Computed values

formula  symmetry  system  measured  method  remark  result
Fe3NiRh4  Pmmm  -  -  r²SCAN  -  E_above_hull 11 meV atom⁻¹; E_coh 5.22 eV/atom; density of states at the Fermi level 0.63 per eV per atom; γ_bare 11.76 mJ/(mol K²); crystal density 10.03 g/cm3
Y6Si2SeS3  C2/m  -  -  r²SCAN  -  E_above_hull 29 meV atom⁻¹; E_coh 5.61 eV/atom; density of states at the Fermi level 0.27 per eV per atom; γ_bare 7.6 mJ/(mol K²); crystal density 4.58 g/cm3
Ba14SrPt  Amm2  -  -  r²SCAN  -  E_above_hull 73 meV atom⁻¹; E_coh 2.33 eV/atom; density of states at the Fermi level 0.98 per eV per atom; γ_bare 37.0 mJ/(mol K²); crystal density 3.76 g/cm3; E_form (SOC) -0.075 eV/atom
SiCO4  C2221  -  -  PET-OMAD-S (machine-learned potential)  -  mean coefficient of linear thermal expansion at T = 300 K 12.63 10⁻⁶/K; mean Gruneisen parameter ⟨γ⟩ (300 K) 0.938; molar heat capacity at constant pressure and 300 K 80.58 J/(mol K); entropy S at T = 298.15 K 67.98 J/(mol K)
Sc3Ti3FeBiSb  P-62c  -  -  PBEsol+DMFT  -  electronic specific heat coefficient 58.770 mJ/(mol K²)
α-Ti  P63/mmc  -  Sommerfeld coefficient = 3.32 mJ/(mol K²) (normal state, low-temperature specific heat)  r2SCAN with the coupling to phonons  -  r2SCAN electronic specific heat coefficient γ, including any spin-orbit correction 2.86 mJ/(mol K²)
Y6MoO12  R-3  -  -  r²SCAN  -  equilibrium volume at 300 K 13.62 Å³/atom; crystal density (300 K) 5.27 g/cm3; bulk modulus K0 in the static approximation 155 GPa; K(T = 0 K) 151 GPa; K(T = 300 K) 148 GPa; Cp at 300 K 382 J/(mol K)
ZrTiC  Pmmn  double counting: fixed, bands: r2scan, kelvin: 600  -  r2SCAN+DMFT at 600 K with a fixed double counting  -  magnetic-ion character at the poorer band edge in DMFT, set to 0 if gapless or if a wide band determines the gap 0.00 %; electronic heat capacity coefficient by DMFT 1.86 mJ/(mol K²)
CaC2-II  -  -  CaC2 (I4/mmm): heat capacity = 62.7 J/(mol K) (298.15 K), standard entropy = 69.96 J/(mol K) (298 K); CaC2 (cubic, Fm-3m): linear thermal expansion coefficient = 10.1 10⁻⁶/K  r²SCAN  -  lowest zone-center optical phonon frequency (negative if imaginary) 94.10 cm-1; mean coefficient of linear thermal expansion at T = 300 K 15.87 10⁻⁶/K; mean Gruneisen parameter ⟨γ⟩ (300 K) 1.279; molar heat capacity at constant pressure and 300 K 60.66 J/(mol K); entropy S at T = 298.15 K 68.04 J/(mol K)
RuPtCuAl  Pmmm  -  -  PBEsol+DMFT  -  electronic specific heat coefficient 9.800 mJ/(mol K²)
Sc2Ti2O7  C2/m  -  -  r2SCAN, harmonic, at constant volume  -  r2SCAN harmonic phonon heat capacity at 298 K 204 J/(mol K)
La4AlSnO  Cmcm  -  -  r²SCAN  -  E_above_hull 83 meV atom⁻¹; E_coh 4.90 eV/atom; density of states at the Fermi level 0.73 per eV per atom; γ_bare 11.97 mJ/(mol K²); crystal density 5.77 g/cm3; E_form (SOC) -1.273 eV/atom
K2AcRhO5  Immm  -  -  r²SCAN  -  E_above_hull 18 meV atom⁻¹; E_coh 4.67 eV/atom; density of states at the Fermi level 0.14 per eV per atom; γ_bare 2.97 mJ/(mol K²); crystal density 5.87 g/cm3; E_form (SOC) -1.904 eV/atom
Zr2Ru12P7  P-6  -  -  r²SCAN  -  E_above_hull 0.0 meV atom⁻¹; E_coh 6.06 eV/atom; density of states at the Fermi level 0.13 per eV per atom; γ_bare 6.5 mJ/(mol K²); crystal density 9.22 g/cm3
amorphous Ge0.05Te0.47S0.48  -  -  -  r2SCAN+rVV10  a learned potential made the glass  S_vib at T = 300 K 4.94 k_B per atom; phonon zero-point energy 29.1 meV atom⁻¹
Cr2CSn  P6_3/mmc  -  -  PBEsol+DMFT  -  electronic specific heat coefficient 24.484 mJ/(mol K²)
TaCr2Si6  C222  -  -  r²SCAN  -  E_above_hull 89 meV atom⁻¹; E_coh 5.01 eV/atom; density of states at the Fermi level 0.14 per eV per atom; γ_bare 3.06 mJ/(mol K²); crystal density 6.59 g/cm3; E_form (SOC) -0.241 eV/atom
HfZrV2Se8  P2/m  -  -  PBEsol+DMFT  -  electronic specific heat coefficient 55.02 mJ/(mol K²)
LaGa2Sn2  Cmcm  -  -  r²SCAN  -  E_above_hull 119 meV atom⁻¹; E_coh 3.62 eV/atom; density of states at the Fermi level 0.44 per eV per atom; γ_bare 5.20 mJ/(mol K²); crystal density 7.05 g/cm3; E_form (SOC) -0.397 eV/atom
Pd4Au3In4  Immm  -  -  r²SCAN  -  E_above_hull 48 meV atom⁻¹; E_coh 3.69 eV/atom; density of states at the Fermi level 0.28 per eV per atom; γ_bare 7.3 mJ/(mol K²); crystal density 12.16 g/cm3; E_form (SOC) -0.395 eV/atom
BaMgTe2O7  Ama2  -  -  r²SCAN  -  entropy of lattice vibrations at 50 K 19 J/(mol K); entropy of lattice vibrations at 100 K 63 J/(mol K); entropy of lattice vibrations at 200 K 151 J/(mol K); entropy of lattice vibrations at 298 K 227 J/(mol K); entropy of lattice vibrations at 600 K 390 J/(mol K); entropy of lattice vibrations at 1000 K 524 J/(mol K)
Hf2RhPt  Cmcm  -  -  r²SCAN  -  E_above_hull 23 meV atom⁻¹; E_coh 7.02 eV/atom; density of states at the Fermi level 0.43 per eV per atom; γ_bare 4.04 mJ/(mol K²); crystal density 14.98 g/cm3; E_form (SOC) -1.065 eV/atom
ZrCu6Al6  Immm  -  -  r²SCAN  -  E_above_hull 0.0 meV atom⁻¹; E_coh 4.27 eV/atom; density of states at the Fermi level 0.33 per eV per atom; γ_bare 10.1 mJ/(mol K²); crystal density 5.86 g/cm3
AuNiS2  C2/c  -  -  PBEsol+DMFT  -  electronic specific heat coefficient 7.868 mJ/(mol K²)
RhRuNbO6  P-31c  -  -  r²SCAN  -  E_above_hull 66 meV atom⁻¹; E_coh 5.63 eV/atom; density of states at the Fermi level 0.30 per eV per atom; γ_bare 6.30 mJ/(mol K²); crystal density 6.77 g/cm3
MnP-type PtGe  -  -  Sommerfeld coefficient = 1.39 mJ/(mol K²) (below 6 K, from the heat capacity, on a polycrystal)  r2SCAN with the coupling to phonons  -  electronic specific heat coefficient γ calculated with r2SCAN 1.51 mJ/(mol K²)
BeO  F-43m  -  BeO (P63mc): heat capacity = 26.2 J/(mol K) (ceramic, 99.5% purity); BeO (hexagonal, P63mc): standard entropy = 3.37 cal/(mol K)  harmonic phonons in HSE06 (as a correction to r2SCAN's)  -  ω_upper/ω_lower of the lowest phonon gap (HSE06, 1 if none) 1.07; HSE06 zero-point energy 118.5 meV atom⁻¹; vibrational entropy at 298 K (HSE06) 13.2 J/(mol K); heat capacity at 298 K in the harmonic approximation (HSE06) 24.6 J/(mol K)
Sn2WO5  P2_1/c  -  -  r2SCAN+rVV10  -  constant-volume heat capacity at 50 K 40.8 J/(mol K); constant-volume heat capacity at 100 K 80.8 J/(mol K); constant-volume heat capacity at 200 K 131.2 J/(mol K); constant-volume heat capacity at 298 K 156.8 J/(mol K); constant-volume heat capacity at 600 K 185.6 J/(mol K); constant-volume heat capacity at 1000 K 194.4 J/(mol K)
CuAl2Cr3Se8  R3m  -  -  r²SCAN  -  entropy of lattice vibrations at 50 K 35 J/(mol K); entropy of lattice vibrations at 100 K 132 J/(mol K); entropy of lattice vibrations at 200 K 307 J/(mol K); entropy of lattice vibrations at 298 K 431 J/(mol K); entropy of lattice vibrations at 600 K 665 J/(mol K); entropy of lattice vibrations at 1000 K 840 J/(mol K)
β-V2N  -  -  -  PBEsol+DMFT  -  electronic specific heat coefficient 5.022 mJ/(mol K²)
Tm4RhIn  F-43m  -  -  r²SCAN  -  E_above_hull 0.0 meV atom⁻¹; density of states at the Fermi level 0.39 per eV per atom; γ_bare 5.46 mJ/(mol K²); crystal density 9.90 g/cm3
ordered Ta0.5Nb0.5C  R3m  -  -  r²SCAN  -  E_above_hull 72 meV atom⁻¹; E_coh 8.02 eV/atom; density of states at the Fermi level 0.07 per eV per atom; γ_bare 0.30 mJ/(mol K²); crystal density 10.86 g/cm3; E_form (SOC) -0.612 eV/atom